Laboratory data

composition, source, cell volume
"BaSe (rock salt, Fm-3m, 8 atoms per cell)", experimental, "286.2 Å³, or 35.77 Å³ per atom"
"KMnF3 (cubic perovskite, Pm-3m, 5 atoms per cell, 298 K)", experimental, "73.51 Å³, or 14.70 Å³ per atom"
"C18H10BrFNNiS10 (P1, Z = 1, 296 K, diffraction)", experimental, "624.9 Å³, or 14.88 Å³ per atom"
"La5Zn2Sn (I4/mcm, 32 atoms per cell, 293 K, diffraction)", experimental, "994.1 Å³, or 31.06 Å³ per atom"
"UNi2 (P63/mmc, Z = 4, diffraction)", experimental, "176.2 Å³, or 14.69 Å³ per atom"
"CeCuSn (P63/mmc, Z = 2, 295 K, Guinier X-ray powder diffraction)", experimental, "144.3 Å³, or 24.05 Å³ per atom"
"CuH12Au2C4N8 (Pnma, Z = 4, 100 K, diffraction)", experimental, "1245 Å³, or 11.53 Å³ per atom"
"C5H3BF2N2 (C2/m, Z = 4, 150 K, diffraction)", experimental, "557.8 Å³, or 10.73 Å³ per atom"
"Cu2C3N4H5SI2 (P-1, 34 atoms per cell, 100 K, diffraction)", experimental, "506.7 Å³, or 14.90 Å³ per atom"
"C10H16CdN2O4S4 (P-1, Z = 1, 294 K, diffraction)", experimental, "425.5 Å³, or 11.50 Å³ per atom"
"Ba5Er8Zn4O21 (I4/m, 76 atoms per cell, diffraction)", experimental, "1071 Å³, or 14.09 Å³ per atom"
"TbB6 (cubic, Pm-3m, Z = 1)", experimental, "69.43 Å³, or 9.92 Å³ per atom"
"HfGeTe (P4/nmm, 6 atoms per cell, diffraction)", experimental, "127.3 Å³, or 21.22 Å³ per atom"
"C6H5O3N3 (P21/c, Z = 4, 298 K, diffraction)", experimental, "747.8 Å³, or 11.00 Å³ per atom"
"EuAl4Si2Ir (P4/mmm, 8 atoms per cell, 295 K, diffraction)", experimental, "145.4 Å³, or 18.18 Å³ per atom"
"PuPd3 (Pm-3m, 4 atoms per cell, X-ray powder diffraction)", experimental, "68.67 Å³, or 17.17 Å³ per atom"
"Mg2PH7O8 (P21/c, 72 atoms per cell, 293 K, diffraction)", experimental, "619.1 Å³, or 8.60 Å³ per atom"
"TlH2C3Se (P-1, Z = 4, 298 K, diffraction)", experimental, "426.7 Å³, or 15.24 Å³ per atom"
"Nd3Sn13Rh4 (Pm-3n, Z = 2, diffraction)", experimental, "905.6 Å³, or 22.64 Å³ per atom"
"Al2O3 (R-3c, hexagonal axes, Z = 6, 298 K, diffraction)", experimental, "254.7 Å³, or 8.49 Å³ per atom"
"ZrB12 (Fm-3m, 52 atoms per cell, 293 K, diffraction)", experimental, "406.5 Å³, or 7.82 Å³ per atom"
"C7H7BBr2O4 (P-1, Z = 2, 293 K, diffraction)", experimental, "533.2 Å³, or 12.70 Å³ per atom"
"Na5Al3F14 (P4/mnc, Z = 2, diffraction)", experimental, "509.1 Å³, or 11.57 Å³ per atom"
"Ba2IrO4 (K2NiF4-type layered perovskite, tetragonal, I4/mmm, 14 atoms per cell)", experimental, "216.5 Å³, or 15.47 Å³ per atom"
"LuVO4 (I41/amd, 24 atoms per cell, powder)", experimental, "307.7 Å³, or 12.82 Å³ per atom"
"Pu2O3 (P-3m1, 5 atoms per cell, diffraction)", experimental, "75.5 Å³, or 15.10 Å³ per atom"
"Sr2MgMoO6 (I4/m, 20 atoms per cell, 298 K, neutron powder diffraction)", experimental, "245.9 Å³, or 12.30 Å³ per atom"
"Lu (hcp (A3), P63/mmc, 2 atoms per cell)", experimental, "59.77 Å³, or 29.88 Å³ per atom"
"Ti3SiC2 (P63/mmc, Z = 2, diffraction)", experimental, "143.5 Å³, or 11.96 Å³ per atom"
"DyZn (CsCl type, Pm-3m, 2 atoms per cell)", experimental, "45.23 Å³, or 22.62 Å³ per atom"
"BaFe12O19 (P63/mmc, 64 atoms per cell)", experimental, "696.2 Å³, or 10.88 Å³ per atom"
"Cu3TeS3Cl (R3m, hexagonal axes, 24 atoms per cell, diffraction)", experimental, "486 Å³, or 20.25 Å³ per atom"